formula, symmetry, system, experimental value, functional, remark, result
cubic LaPb3 (110) on cubic Ca3PN (110), -, -, -, r2SCAN+rVV10, this method failed a lab check: work of separation, work of separation W_sep 1.34 J/m2
La2ScAu, #99, -, -, PET-OMat-S (machine-learned potential), -, lowest Γ-point phonon frequency excluding acoustic modes (imaginary reported as negative) 53.06 1/cm
Bi2TeO6 (111) surface, #64, -, -, DFT (r2SCAN), -, surface energy 0.9 J/m2
Pb2Se5, P1, -, -, r2SCAN+rVV10 shifted to the HSE06 gap, -, computed offset of the absorption onset above the band gap 0.26 eV; direct absorption onset at α = 10 μm⁻¹ 1.87 eV; α at 589 nm (direct transitions only) 24 per μm; ideal PCE at 0.5 μm absorber thickness (direct transitions only) 18.8 %
beta-Ga2O3, C2/m, Li on Ga's site next to Zn on Ga's site, -, PBE0, -, Eb for Li_Ga¹⁺ + Zn_Ga¹⁻ -> (Li_Ga–Zn_Ga)⁰ (isolated defects minus complex) 0.93 eV; Eb for Li_Ga⁰ + Zn_Ga¹⁻ -> (Li_Ga–Zn_Ga)¹⁻ (isolated defects minus complex) 0.36 eV; Eb for Li_Ga¹⁻ + Zn_Ga¹⁻ -> (Li_Ga–Zn_Ga)²⁻ (isolated defects minus complex) -0.13 eV; Eb for Li_Ga²⁻ + Zn_Ga¹⁻ -> (Li_Ga–Zn_Ga)³⁻ (isolated defects minus complex) -0.81 eV
γ-trititanium pentoxide, -, -, -, DFT (r2SCAN), -, magnetic moment 0.2 Bohr magnetons per atom
ZrNiSb, #216, -, -, DFT (r2SCAN), -, bulk modulus K 133 GPa
La3Ga5SnO14, #150, "F incorporated on the O sublattice (F_O), Wyckoff position 2d (1/3, 2/3, 0.82), most favorable growth conditions for the defect", -, r2SCAN with HSE06 band edges, "By its imaginary polar vibration the perfect crystal would distort at 0 K, and these numbers are for the undistorted form", ΔEf(q = +1) with the Fermi energy at the VBM -2.70 eV; ΔEf(q = 0) with the Fermi energy at the VBM 2.22 eV; ΔEf(q = -1) with the Fermi energy at the VBM 5.92 eV
VPt9Ga2, #123, -, -, DFT (r2SCAN), -, abs(CQ) for Ga 1.39 MHz; Ga NQR frequency ν_NQR (highest line) 0.695 MHz
SrSnTe3, #62, -, -, r2SCAN+rVV10, -, E_f -0.9 eV per atom
AgPd2Te3, #164, -, -, DFT (r2SCAN), -, reflectance trough wavelength 540 nm; reflectance at the local minimum of the reflection spectrum 58 %
Tl2PbHgCl6, R3, -, -, r2SCAN+rVV10, -, energy above the convex hull 60 meV atom⁻¹; cohesive energy 2.78 eV per atom; density 5.69 g/cm^3; E_form (SOC) -1.068 eV per atom
AgHg2InS4, #121, conduction electrons, -, r2SCAN with spin–orbit coupling, "The undoped crystal's own electrons and holes change the coefficient by 10 μV/K or more up to 10¹⁸ per cm³ at 600 K and up to 10¹⁹ at 900 K, and the second set's often at heavier doping and lower temperature too. Those values hang on the gap, and on giving electrons and holes the same relaxation time. r2SCAN usually makes a gap too narrow. HSE06 gives these bands a gap of 0.90 eV", maximum power factor divided by relaxation time at room temperature 0.86 ×10¹⁰ W/(m K² s); maximum power factor divided by relaxation time at 600 K 2.5 ×10¹⁰ W/(m K² s); maximum power factor divided by relaxation time at 900 K 5.0 ×10¹⁰ W/(m K² s)
AgTeO3, #11, -, -, GW (G0W0 from r2SCAN), -, computed bandgap energy 2.9 eV
Pd2IrTe4, C2/m, -, -, DFT (r2SCAN), -, E_f -0.3 eV per atom
Cm2Tl3Pb3, #47, -, -, DFT (r2SCAN), -, absolute local spin moment on curium including SOC 6.89 μB
Li2AuBi, #216, -, -, DFT (r2SCAN), -, "free-carrier plasma energy without interband screening 3.48 eV; lowest plasmon energy 12.28 eV; percentage of solar radiation absorbed by an opaque slab 55 %; visible transmittance T_vis at a film thickness of 10 nm 35 %; mean ε2 over 800–2500 nm (interband only, no Drude term) 17"
molybdenum(VI) oxide, #176, "Sb incorporated on the Mo sublattice (Sb_Mo), reservoirs: phases into which the host would decompose", -, r2SCAN with HSE06 band edges, -, E_form (EF at midgap) 2.19 eV
C6H4F8N2O6, P-1, +1.6% biaxial strain in the (100) plane, -, G0W0+BSE, -, Eb (lowest direct exciton) 5.377 eV; optical gap (lowest bright exciton) 7.127 eV; n(589 nm) with excitonic effects 1.454
ordered Cd0.8Zn0.2Se, #160, free holes, -, HSE06 with spin–orbit coupling, -, peak thermoelectric power factor per relaxation time at room temperature for a thermopower magnitude of 100 μV/K or more 4.1 ×10¹⁰ W/(m K² s); peak thermoelectric power factor per relaxation time at 600 K for a thermopower magnitude of 100 μV/K or more 16 ×10¹⁰ W/(m K² s)
C2H8FN4O4P, #9, -0.5% uniaxial deformation along [001], "unstrained C2H8FN4O4P (Cc): volume = 9.40 Å³/atom (120 K, diffraction)", rVV10, -, atomic volume 9 Å³ per atom
ordered Cs0.4Rb0.6Br, #12, "Br monovacancy (V_Br), Wyck. 2d, x/a = 0, y/b = 0.5, z/c = 0.5", -, hybrid DFT (HSE06), -, (1+/0) charge transition level above the VBM 4.88 eV; (1+/0) charge transition level below the CBM 0.32 eV
CsNbWTe4, #57, temperature: 300, -, "derived from AMSET without the carriers' screening of phonons (r2SCAN's bands fitted to HSE06's, with spin-orbit coupling), and from the phonons' Boltzmann equation (r2SCAN)", -, "figure of merit zT at 600 K and optimal hole doping, with κl scaled from its 300 K value 0.41"
Cu2AgZn, #6, -, -, PET-OMAD-S (machine-learned potential), -, atomic volume 13 Å³ per atom
ordered Ge0.125Si0.875O2, #152, -, -, DFT (r2SCAN), -, average linear CTE at 200 K 5.5 ppm/K; average linear CTE at room temperature 7.0 ppm/K; average linear CTE at 400 K 8.0 ppm/K; average linear CTE at 500 K 8.6 ppm/K; average linear CTE at 700 K 9.2 ppm/K; average linear CTE at 1000 K 9.6 ppm/K
KLiTe, #129, free holes, -, HSE06 with spin–orbit coupling, -, thermopower S with 1e+18 carriers/cm³ at room temperature 532 μV/K; thermopower S with 1e+19 carriers/cm³ at room temperature 334 μV/K; thermopower S with 1e+20 carriers/cm³ at room temperature 144 μV/K; thermopower S with 1e+21 carriers/cm³ at room temperature 51 μV/K
NbWTe4, #10, -, -, r2SCAN+rVV10, -, lowest Γ-point phonon frequency excluding acoustic modes (imaginary reported as negative) -40.90 1/cm
ordered Sc0.5In0.5N, #8, -, -, DFT (r2SCAN), doubtful, hole eff. mass (directional harmonic avg.) 0.698 m₀
MnNiRh6, P4/mmm, -, -, DFT (r2SCAN), -, plasma frequency 4.92 eV; r.m.s. Fermi speed 3.18 ×10⁵ m/s; ρ0λ product 7.41 ×10⁻¹⁶ Ω m²; lowest free-carrier plasma energy 4.54 eV; Drude plasma energy (maximum over directions) 5.10 eV; ρ × λ (best axis) 6.99 ×10⁻¹⁶ Ω m²
Li2CaSi, #59, -, -, DFT (r2SCAN), -, plasma frequency 1.33 eV; r.m.s. Fermi speed 3.53 ×10⁵ m/s; ρ0λ product 105 ×10⁻¹⁶ Ω m²; lowest free-carrier plasma energy 1.11 eV; Drude plasma energy (maximum over directions) 1.55 eV; ρ × λ (best axis) 68.8 ×10⁻¹⁶ Ω m²
Ca3PtAl3Sn2, #189, -, -, DFT (r2SCAN), -, free-carrier plasma energy without interband screening 3.38 eV; lowest unscreened intraband plasma energy over electric-field directions 3.09 eV; lowest plasmon energy 13.39 eV; percentage of solar radiation absorbed by an opaque slab 47 %; visible transmittance T_vis at a film thickness of 10 nm 22 %; width of the hyperbolic region 0.00 eV
SrCu2Ga (0001) surface, #166, -, -, DFT (r2SCAN), -, surface energy 0.9 J/m2